{"formula": "MgNb4O10", "sg": "P1, no. 1", "xc": "DFT-r2SCAN", "remark": "signs depend on the cell's orientation", "d11 coefficient [pC/N]": -2.0, "d12 coefficient [pC/N]": -0.6, "d13 coefficient [pC/N]": 2.6, "d14 coefficient [pC/N]": -3.8, "d15 coefficient [pC/N]": 3.9, "d16 coefficient [pC/N]": -6.2}
{"formula": "ZrNbS4", "sg": "P2/m, no. 10", "xc": "r2SCAN+rVV10", "V/N [A^3/atom]": 21.5}
{"formula": "Mg4Zn3", "sg": "P63/m, no. 176", "xc": "DFT-r2SCAN", "orbital-resolved DOS at E_F for Zn 3d (eV⁻¹ per Zn atom)": 0.004}
{"formula": "Bi2SiO5(110) grown on ZnGeP2(110), coincidence cell 3", "xc": "r2SCAN+rVV10", "work of separation (WoS) [J m⁻²]": 1.15, "minimum atom–atom distance between film and substrate [Å]": 1.86, "interface dipole potential step ΔV [eV]": -1.81}
{"formula": "SnSbTeSe2", "sg": "P21/m", "xc": "r2SCAN+rVV10", "stiffness coefficient c11 [GPa]": 30.9, "stiffness coefficient c12 [GPa]": 10.4, "stiffness coefficient c13 [GPa]": 14.4, "stiffness coefficient c22 [GPa]": 71.0, "stiffness coefficient c23 [GPa]": 18.1, "stiffness coefficient c33 [GPa]": 51.1}
{"formula": "ordered In0.5Al0.5Te", "sg": "I4/mcm, no. 140", "xc": "HSE06 with spin–orbit coupling", "a-axis electrical conductivity per relaxation time σ/τ of the undoped material at room temperature [×10¹⁸ per Ω m s]": 0.056, "a-axis electrical conductivity per relaxation time σ/τ of the undoped material at 600 K [×10¹⁸ per Ω m s]": 0.82, "a-axis electrical conductivity per relaxation time σ/τ of the undoped material at 900 K [×10¹⁸ per Ω m s]": 2.5, "intrinsic c-axis conductivity normalised by the relaxation time τ at room temperature [×10¹⁸ per Ω m s]": 0.023, "intrinsic c-axis conductivity normalised by the relaxation time τ at 600 K [×10¹⁸ per Ω m s]": 0.41, "intrinsic c-axis conductivity normalised by the relaxation time τ at 900 K [×10¹⁸ per Ω m s]": 1.5}
{"formula": "Y4GePTe2", "sg": "P2/m, no. 10", "xc": "r2SCAN+rVV10", "⟨q_Bader⟩(Y) [e]": 1.75, "⟨q_Bader⟩(Ge) [e]": -2.14, "⟨q_Bader⟩(P) [e]": -2.02, "⟨q_Bader⟩(Te) [e]": -1.41}
{"formula": "Ba5Co5O14", "sg": "C2, no. 5", "xc": "r2SCAN+U", "depth of the opposite-spin VBM below the overall VBM [eV]": 0.05, "fully spin-polarised energy range at the bottom of the conduction band [eV]": 0.38}
{"formula": "SrO2", "sg": "Pnma", "case": "neutral O vacancy, site 4c at 0.38 0.25 0.91, O-rich", "xc": "DFT-r2SCAN", "formation enthalpy [eV]": 0.77}
{"formula": "K2La2IrO7", "sg": "R-3c, no. 167", "xc": "DFT-r2SCAN", "V/N [A^3/atom]": 15.2}
{"formula": "Na6AtBr5", "sg": "C2/m, no. 12", "xc": "r2SCAN+rVV10", "⟨V_Bader⟩(Na) [Å^3]": 9.7, "⟨V_Bader⟩(At) [Å^3]": 54.2, "⟨V_Bader⟩(Br) [Å^3]": 43.2}
{"formula": "La3Mg5", "sg": "Im-3m, no. 229", "xc": "DFT-r2SCAN", "interband contribution to ε_2 at 3 eV": 7.7, "interband contribution to ε_2 at 5 eV": 6.8}
{"formula": "3R-MoS2", "sg": "R3m, no. 160", "case": "[11-20]–[0001] shear strain: +2.25%", "xc": "TASK", "remark": "doubtful", "average electron effective mass [mₑ]": 0.63, "measured": "MoS2 (P63/mmc): electron mass 0.85 m_e (approximate, electron-doped surface layer, density of order 1e13 cm-2, ARPES)"}
{"formula": "Ba2Y(CO3)2F3", "sg": "Pbcn, no. 60", "xc": "DFT-HSE06", "high-frequency dielectric constant ε_∞": 2.65, "refractive index (RI)": 1.63, "birefringence magnitude": 0.042, "electronic zero-frequency reflectivity R(0)": 0.057, "high-frequency polarizability α_∞ [Å³ per formula unit]": 16.5}
{"formula": "rutile MnF2", "xc": "revTPSS", "compression modulus [GPa]": 89, "measured": "bulk modulus 88.3 GPa (single crystal, Voigt-Reuss-Hill average of measured single-crystal constants)"}
{"formula": "Ba6RhI3Br2", "sg": "C2/m, no. 12", "xc": "r2SCAN+rVV10", "number of 5p electrons per barium atom in filled states": 6.0, "band center ε_5p − E_F of occupied Ba states [eV]": -14.82, "number of 4d electrons per rhodium atom in filled states": 9.0, "band center ε_4d − E_F of occupied Rh states [eV]": -2.13, "number of 5p electrons per iodine atom in filled states": 5.7, "band center ε_5p − E_F of occupied I states [eV]": -5.37}